orthorhombic Rb2Te3 [Cmc2_1] / r2SCAN meta-GGA / calculated energy gap 0.8 eV
trigonal KPd3Te3 [P31m] / r²SCAN+rVV10 / magnetization M 0.0 μ_B/atom
Si: silicon with 1 Al added and 3 Si removed, in charge state +1, structure 13e17f / PBEsol / energy change from the start 0.00 eV
orthorhombic Cu3Te4Cl3 [C222_1] / r²SCAN+rVV10 / crystal density 4.91 g/cm³ / cohesive energy of the solid 3.02 eV/atom
monoclinic MnF3 [C2/c] / HSE06 hybrid DFT / calculated direct gap Eg^dir 2.39 eV / crystal density 3.42 g/cm³ [observed: density = 3.701 g/cm³ (monoclinic, VF3 type, powder, 291 K, X-ray diffraction)]
monoclinic Pa2Mo2O11 [C2/m] / r2SCAN meta-GGA / formation enthalpy -2.9 eV/atom
orthorhombic CaMn2B6 [Immm] / DFT (PBE) / elastic shear modulus 153 GPa / Young's modulus E 363 GPa
pyrite-type NiS2 [Pa-3] / r²SCAN+rVV10 / formation enthalpy -0.5 eV/atom [observed: formation enthalpy = -0.4315 eV/atom (298 K)]
cubic PtCuBe4 [F-43m] / PBEsol with the coupling to phonons / electronic heat capacity coefficient γel 4.25 mJ/(mol K²)
rhombohedral Na6Fe(SO4)(OH)6 [R3] / r2SCAN meta-GGA (remark: the magnetic order is undecided) / maximum magnetic moment on an individual atom 3.95 μ_B / saturation magnetic polarisation Js 0.13 T
orthorhombic HfZr3N4 [Cmmm] / r2SCAN meta-GGA / lattice constant a 6.469 Å / lattice constant b 9.141 Å / cell length c 3.228 Å
tetragonal CsCr6O12 [I4/m] / r²SCAN+U / maximum magnetic moment on an individual atom 2.00 μ_B / saturation magnetic polarisation Js 0.70 T / abs(P(EF)) 100 % / FM stabilisation energy against the most favourable competing order 20.2 meV per magnetic atom
fluorite-type CoSi2, -1% [001] uniaxial strain / r2SCAN meta-GGA / calculated energy gap 0.0 eV
orthorhombic CaFeVO4 [Pnma] / r²SCAN+U / maximum magnetic moment on an individual atom 3.66 μ_B / saturation magnetic polarisation Js 0.40 T / FM stabilisation energy against the most favourable competing order -132 meV per magnetic atom
tetragonal WO3 [P4/nmm] / a calculation of effective masses (r²SCAN on HSE06's structure, without spin-orbit coupling) / splitting between the top two valence bands at the VBM 0.44 eV / closest approach in energy of the next band to the lowest conduction band in the vicinity of the CBM 1.08 eV / minimum energy spacing between the highest and second-highest valence bands near the band edge 0.35 eV
half-Heusler MgAgSb / DFT-LDA / V/N 22 Å³ per atom [observed: MgAgSb (I-4c2): volume = 22.27 Å³/atom (diffraction)]
KSrSn [P63/mmc] / r²SCAN+rVV10 / crystal density 3.70 g/cm³ / cohesive energy of the solid 2.54 eV/atom / density of states at the Fermi energy 0.726 per eV per atom
orthorhombic NaZr2N3 [Immm] / r2SCAN meta-GGA / formation enthalpy -1.6 eV/atom
Pb4Cu3TcO12 [R3] / r2SCAN meta-GGA / V/N 12 Å³ per atom
B3 AlP, at 0.5 GPa / GFN1-xTB (tight binding) / V/N 21 Å³ per atom
monoclinic Ni3Te2 [P2_1/m] / r2SCAN meta-GGA / excess of occupied over unoccupied states in the immediate vicinity of EF 24 % / smaller of the densities of states just below and just above the Fermi level 0.65 per eV per atom
orthorhombic BiPd3O6 [Cmmm] / r²SCAN+rVV10 / crystal density 8.45 g/cm³ / decomposition energy (negative if stable) 40 meV atom⁻¹ / cohesive energy of the solid 4.06 eV/atom / density of states at the Fermi energy 0.24 per eV per atom
trigonal GaBPSb [P3m1], ε_biax = +3% in the (0001) plane / DFT (PBEsol) (remark: doubtful) / out-of-plane strain normal to (0001) -0.534 %
hexagonal Ti2TlCBi2 [P6_3/mmc] / r2SCAN meta-GGA / crystal density 9.32 g/cm³ / cohesive energy of the solid 4.37 eV/atom / density of states at the Fermi energy 0.54 per eV per atom